First-principles data

orthorhombic hafnium osmium hydride (HfOsH3) (Cmcm), element: H
functional: PET-OMat, harmonic (on a structure that the potential relaxed and DFT didn't)
upper edge divided by lower edge of the lowest-frequency gap in the phonon spectrum computed with a machine-learning force field (1 without a gap): 3.53
vibrational zero-point energy calculated with a machine learning force field: 129.5 meV per atom
vibrational entropy at 298 K from a machine-learning potential: 87.0 J/(mol K)
MLIP harmonic CV(298 K): 65.5 J/(mol K)
average vibrational frequency of H from a machine-learning potential: 1081 1/cm
one-dimensional root-mean-square displacement of hydrogen at 298 K (MLIP): 0.142 Å

cubic Th-Sc-In compound ThScIn6 (Fm-3m), element: Sc
functional: PET-MAD, harmonic (on a structure that the potential relaxed and DFT didn't)
upper edge divided by lower edge of the lowest-frequency gap in the phonon spectrum computed with a machine-learning force field (1 without a gap): 1
vibrational zero-point energy calculated with a machine learning force field: 17.9 meV per atom
vibrational entropy at 298 K from a machine-learning potential: 370.4 J/(mol K)
MLIP harmonic CV(298 K): 195.2 J/(mol K)
average vibrational frequency of Sc from a machine-learning potential: 121 1/cm
one-dimensional root-mean-square displacement of scandium at 298 K (MLIP): 0.139 Å

rhombohedral potassium lanthanum manganese oxide (K2La2MnO5) (R3m)
functional: PET-OMat, harmonic (on a structure that the potential relaxed and DFT didn't)
upper edge divided by lower edge of the lowest-frequency gap in the phonon spectrum computed with a machine-learning force field (1 without a gap): 1
vibrational zero-point energy calculated with a machine learning force field: 40.4 meV per atom
vibrational entropy at 298 K from a machine-learning potential: 288 J/(mol K)
MLIP harmonic CV(298 K): 224 J/(mol K)

Cs2Zn3N2S (Cc)
functional: PET-MAD, harmonic (on a structure that the potential relaxed and DFT didn't)
upper edge divided by lower edge of the lowest-frequency gap in the phonon spectrum computed with a machine-learning force field (1 without a gap): 1.34
vibrational zero-point energy calculated with a machine learning force field: 41.2 meV per atom
vibrational entropy at 298 K from a machine-learning potential: 279.2 J/(mol K)
MLIP harmonic CV(298 K): 174.4 J/(mol K)

tetragonal Pd-Ag-Cd compound Pd2AgCd (I4/mmm)
functional: a learned potential, harmonic, on a structure that the potential relaxed and DFT didn't
upper edge divided by lower edge of the lowest-frequency gap in the phonon spectrum computed with a machine-learning force field (1 without a gap): 1
vibrational zero-point energy calculated with a machine learning force field: 24.6 meV per atom
vibrational entropy at 298 K from a machine-learning potential: 155.2 J/(mol K)

orthorhombic NbK2ClF6 (Fmm2)
functional: PET-OMat, harmonic (on a structure that the potential relaxed and DFT didn't)
upper edge divided by lower edge of the lowest-frequency gap in the phonon spectrum computed with a machine-learning force field (1 without a gap): 1.19
vibrational zero-point energy calculated with a machine learning force field: 43.4 meV per atom
vibrational entropy at 298 K from a machine-learning potential: 322 J/(mol K)
MLIP harmonic CV(298 K): 217 J/(mol K)

trigonal barium thallium lead hydride (BaTlPbH) (P3m1), element: Ba
functional: PET-OMAD, harmonic, on a structure that the potential relaxed and DFT didn't
upper edge divided by lower edge of the lowest-frequency gap in the phonon spectrum computed with a machine-learning force field (1 without a gap): 4.18
vibrational zero-point energy calculated with a machine learning force field: 38.4 meV per atom
vibrational entropy at 298 K from a machine-learning potential: 176.4 J/(mol K)
average vibrational frequency of Ba from a machine-learning potential: 64 1/cm
mean force constant of Ba from a machine-learned potential: 39 N/m

tetragonal MgSb2O6 (P42/mnm)
functional: a learned potential, harmonic, on a structure that the potential relaxed and DFT didn't
upper edge divided by lower edge of the lowest-frequency gap in the phonon spectrum computed with a machine-learning force field (1 without a gap): 1.07
vibrational zero-point energy calculated with a machine learning force field: 80.4 meV per atom
vibrational entropy at 298 K from a machine-learning potential: 133.2 J/(mol K)
experimental value: standard entropy 139.3 J/(mol K) (bystromite (tetragonal), powder, 298 K, relaxation calorimetry)

LiBeN (P213)
functional: PET-MAD, harmonic (on a structure that the potential relaxed and DFT didn't)
upper edge divided by lower edge of the lowest-frequency gap in the phonon spectrum computed with a machine-learning force field (1 without a gap): 1.04
vibrational zero-point energy calculated with a machine learning force field: 102.1 meV per atom
vibrational entropy at 298 K from a machine-learning potential: 27.3 J/(mol K)
MLIP harmonic CV(298 K): 43.5 J/(mol K)

LaAu3In4 (P4/mmm), element: La
functional: a learned potential, harmonic, on a structure that the potential relaxed and DFT didn't
upper edge divided by lower edge of the lowest-frequency gap in the phonon spectrum computed with a machine-learning force field (1 without a gap): 1
vibrational zero-point energy calculated with a machine learning force field: 18.9 meV per atom
vibrational entropy at 298 K from a machine-learning potential: 367.2 J/(mol K)
average vibrational frequency of La from a machine-learning potential: 74 1/cm
one-dimensional root-mean-square displacement of lanthanum at 298 K (MLIP): 0.108 Å

Te3O5F2 (P21)
functional: a learned potential, harmonic, on a structure that the potential relaxed and DFT didn't
upper edge divided by lower edge of the lowest-frequency gap in the phonon spectrum computed with a machine-learning force field (1 without a gap): 1.24
vibrational zero-point energy calculated with a machine learning force field: 60.0 meV per atom
vibrational entropy at 298 K from a machine-learning potential: 242 J/(mol K)

tetragonal Ti4Nd4O9Se5 (P4/mmm)
functional: a learned potential, harmonic, on a structure that the potential relaxed and DFT didn't
upper edge divided by lower edge of the lowest-frequency gap in the phonon spectrum computed with a machine-learning force field (1 without a gap): 1.11
vibrational zero-point energy calculated with a machine learning force field: 49.9 meV per atom
vibrational entropy at 298 K from a machine-learning potential: 563 J/(mol K)

Gd4O5Se (P-3m1)
functional: a learned potential, harmonic, on a structure that the potential relaxed and DFT didn't
upper edge divided by lower edge of the lowest-frequency gap in the phonon spectrum computed with a machine-learning force field (1 without a gap): 1
vibrational zero-point energy calculated with a machine learning force field: 49.0 meV per atom
vibrational entropy at 298 K from a machine-learning potential: 258 J/(mol K)

orthorhombic TaGeB (Cmcm), element: Ge
functional: PET-OMAD, harmonic (on a structure that the potential relaxed and DFT didn't)
upper edge divided by lower edge of the lowest-frequency gap in the phonon spectrum computed with a machine-learning force field (1 without a gap): 1.51
vibrational zero-point energy calculated with a machine learning force field: 53.1 meV per atom
vibrational entropy at 298 K from a machine-learning potential: 75.3 J/(mol K)
MLIP harmonic CV(298 K): 62.1 J/(mol K)
average vibrational frequency of Ge from a machine-learning potential: 173 1/cm
one-dimensional root-mean-square displacement of germanium at 298 K (MLIP): 0.068 Å

rhombohedral AuBaHS (R3m), element: Ba
functional: a learned potential, harmonic, on a structure that the potential relaxed and DFT didn't
upper edge divided by lower edge of the lowest-frequency gap in the phonon spectrum computed with a machine-learning force field (1 without a gap): 1.43
vibrational zero-point energy calculated with a machine learning force field: 71.0 meV per atom
vibrational entropy at 298 K from a machine-learning potential: 145.2 J/(mol K)
average vibrational frequency of Ba from a machine-learning potential: 79 1/cm

cubic sodium hydride (NaH) (Fm-3m), element: Na
functional: PET-MAD, harmonic (on a structure that the potential relaxed and DFT didn't)
upper edge divided by lower edge of the lowest-frequency gap in the phonon spectrum computed with a machine-learning force field (1 without a gap): 1.96
vibrational zero-point energy calculated with a machine learning force field: 78.9 meV per atom
vibrational entropy at 298 K from a machine-learning potential: 38.2 J/(mol K)
MLIP harmonic CV(298 K): 34.4 J/(mol K)
average vibrational frequency of Na from a machine-learning potential: 157 1/cm
one-dimensional root-mean-square displacement of sodium at 298 K (MLIP): 0.134 Å
experimental value: standard entropy 40 J/(mol K) (298.15 K, evaluated compilation), heat capacity 36.39 J/(mol K) (298 K)

monoclinic AlNaSi3O8 (C2), element: Na
functional: a learned potential, harmonic, on a structure that the potential relaxed and DFT didn't
upper edge divided by lower edge of the lowest-frequency gap in the phonon spectrum computed with a machine-learning force field (1 without a gap): 1.17
vibrational zero-point energy calculated with a machine learning force field: 97.1 meV per atom
vibrational entropy at 298 K from a machine-learning potential: 203 J/(mol K)
average vibrational frequency of Na from a machine-learning potential: 136 1/cm
experimental value: AlNaSi3O8 (high albite, P-1): standard entropy 52.3 cal/(mol K) (298 K)

Na3VO4 (I-42m)
functional: PET-OMat, harmonic (on a structure that the potential relaxed and DFT didn't)
upper edge divided by lower edge of the lowest-frequency gap in the phonon spectrum computed with a machine-learning force field (1 without a gap): 1.2
vibrational zero-point energy calculated with a machine learning force field: 59.4 meV per atom
vibrational entropy at 298 K from a machine-learning potential: 186.4 J/(mol K)
MLIP harmonic CV(298 K): 160.0 J/(mol K)
experimental value: Na3VO4 (phase not stated): standard entropy 189.6 J/(mol K) (298 K), heat capacity 164.85 J/(mol K) (298 K)

NaUVO6 (Cmcm)
functional: PET-OMat, harmonic, on a structure that the potential relaxed and DFT didn't
upper edge divided by lower edge of the lowest-frequency gap in the phonon spectrum computed with a machine-learning force field (1 without a gap): 1.08
vibrational zero-point energy calculated with a machine learning force field: 62.5 meV per atom
vibrational entropy at 298 K from a machine-learning potential: 208.8 J/(mol K)

cubic Sr3AsCl3 (Pm-3m), element: Sr
functional: a learned potential, harmonic, on a structure that the potential relaxed and DFT didn't
upper edge divided by lower edge of the lowest-frequency gap in the phonon spectrum computed with a machine-learning force field (1 without a gap): 1.06
vibrational zero-point energy calculated with a machine learning force field: 23.1 meV per atom
vibrational entropy at 298 K from a machine-learning potential: 284.2 J/(mol K)
average vibrational frequency of Sr from a machine-learning potential: 114 1/cm
one-dimensional root-mean-square displacement of strontium at 298 K (MLIP): 0.108 Å

tetragonal potassium thallium chloride (K2TlCl3) (P4/mmm)
functional: a learned potential, harmonic, on a structure that the potential relaxed and DFT didn't
upper edge divided by lower edge of the lowest-frequency gap in the phonon spectrum computed with a machine-learning force field (1 without a gap): 1
vibrational zero-point energy calculated with a machine learning force field: 19.5 meV per atom
vibrational entropy at 298 K from a machine-learning potential: 271.8 J/(mol K)

monoclinic Ca4NaB3O9 (C2)
functional: a learned potential, harmonic, on a structure that the potential relaxed and DFT didn't
upper edge divided by lower edge of the lowest-frequency gap in the phonon spectrum computed with a machine-learning force field (1 without a gap): 1.3
vibrational zero-point energy calculated with a machine learning force field: 88.6 meV per atom
vibrational entropy at 298 K from a machine-learning potential: 284 J/(mol K)

trigonal NbSeCl (P-3m1)
functional: PET-MAD, harmonic (on a structure that the potential relaxed and DFT didn't)
upper edge divided by lower edge of the lowest-frequency gap in the phonon spectrum computed with a machine-learning force field (1 without a gap): 1.16
vibrational zero-point energy calculated with a machine learning force field: 37.8 meV per atom
vibrational entropy at 298 K from a machine-learning potential: 87.6 J/(mol K)
MLIP harmonic CV(298 K): 68.4 J/(mol K)

orthorhombic gadolinium iridium platinum hydride (Gd2IrPtH4) (Amm2), element: H
functional: a learned potential, harmonic, on a structure that the potential relaxed and DFT didn't
upper edge divided by lower edge of the lowest-frequency gap in the phonon spectrum computed with a machine-learning force field (1 without a gap): 5.09
vibrational zero-point energy calculated with a machine learning force field: 121.1 meV per atom
vibrational entropy at 298 K from a machine-learning potential: 176.8 J/(mol K)
average vibrational frequency of H from a machine-learning potential: 1192 1/cm
one-dimensional root-mean-square displacement of hydrogen at 298 K (MLIP): 0.139 Å

monoclinic cesium silver gallium fluoride (Cs2AgGaF6) (C2/m)
functional: a learned potential, harmonic, on a structure that the potential relaxed and DFT didn't
upper edge divided by lower edge of the lowest-frequency gap in the phonon spectrum computed with a machine-learning force field (1 without a gap): 1.04
vibrational zero-point energy calculated with a machine learning force field: 38.6 meV per atom
vibrational entropy at 298 K from a machine-learning potential: 348 J/(mol K)

rhombohedral Ba3NaSbO6 (R-3c)
functional: a learned potential, harmonic, on a structure that the potential relaxed and DFT didn't
upper edge divided by lower edge of the lowest-frequency gap in the phonon spectrum computed with a machine-learning force field (1 without a gap): 1.04
vibrational zero-point energy calculated with a machine learning force field: 51.6 meV per atom
vibrational entropy at 298 K from a machine-learning potential: 274 J/(mol K)

monoclinic VNa3SeS3 (Cc)
functional: a learned potential, harmonic, on a structure that the potential relaxed and DFT didn't
upper edge divided by lower edge of the lowest-frequency gap in the phonon spectrum computed with a machine-learning force field (1 without a gap): 1.47
vibrational zero-point energy calculated with a machine learning force field: 34.0 meV per atom
vibrational entropy at 298 K from a machine-learning potential: 272.8 J/(mol K)

tetragonal sodium palladium hydride (NaPd2H2) (I4/mmm), element: H
functional: PET-OMAD, harmonic (on a structure that the potential relaxed and DFT didn't)
upper edge divided by lower edge of the lowest-frequency gap in the phonon spectrum computed with a machine-learning force field (1 without a gap): 2.15
vibrational zero-point energy calculated with a machine learning force field: 68.2 meV per atom
vibrational entropy at 298 K from a machine-learning potential: 122.0 J/(mol K)
MLIP harmonic CV(298 K): 92.5 J/(mol K)
average vibrational frequency of H from a machine-learning potential: 703 1/cm
one-dimensional root-mean-square displacement of hydrogen at 298 K (MLIP): 0.174 Å

tetragonal barium copper vanadium selenide (BaCuVSe4) (I-4), element: Ba
functional: a learned potential, harmonic, on a structure that the potential relaxed and DFT didn't
upper edge divided by lower edge of the lowest-frequency gap in the phonon spectrum computed with a machine-learning force field (1 without a gap): 1.17
vibrational zero-point energy calculated with a machine learning force field: 28.2 meV per atom
vibrational entropy at 298 K from a machine-learning potential: 280.0 J/(mol K)
average vibrational frequency of Ba from a machine-learning potential: 53 1/cm
one-dimensional root-mean-square displacement of barium at 298 K (MLIP): 0.190 Å

tetragonal calcium molybdenum hydride (CaMo2H6) (I4/mmm), element: H
functional: PET-MAD, harmonic (on a structure that the potential relaxed and DFT didn't)
upper edge divided by lower edge of the lowest-frequency gap in the phonon spectrum computed with a machine-learning force field (1 without a gap): 3.55
vibrational zero-point energy calculated with a machine learning force field: 157.4 meV per atom
vibrational entropy at 298 K from a machine-learning potential: 94.5 J/(mol K)
MLIP harmonic CV(298 K): 88.2 J/(mol K)
average vibrational frequency of H from a machine-learning potential: 1175 1/cm
one-dimensional root-mean-square displacement of hydrogen at 298 K (MLIP): 0.129 Å

tetragonal lithium calcium antimonide (LiCaSb) (P4/nmm)
functional: a learned potential, harmonic, on a structure that the potential relaxed and DFT didn't
upper edge divided by lower edge of the lowest-frequency gap in the phonon spectrum computed with a machine-learning force field (1 without a gap): 1.13
vibrational zero-point energy calculated with a machine learning force field: 35.7 meV per atom
vibrational entropy at 298 K from a machine-learning potential: 95.7 J/(mol K)

trigonal Ca-Ni-Ga compound Ca2Ni5Ga (P-3m1), element: Ni
functional: PET-OMat, harmonic (on a structure that the potential relaxed and DFT didn't)
upper edge divided by lower edge of the lowest-frequency gap in the phonon spectrum computed with a machine-learning force field (1 without a gap): 1
vibrational zero-point energy calculated with a machine learning force field: 31.5 meV per atom
vibrational entropy at 298 K from a machine-learning potential: 266.4 J/(mol K)
MLIP harmonic CV(298 K): 187.2 J/(mol K)
average vibrational frequency of Ni from a machine-learning potential: 179 1/cm
one-dimensional root-mean-square displacement of nickel at 298 K (MLIP): 0.091 Å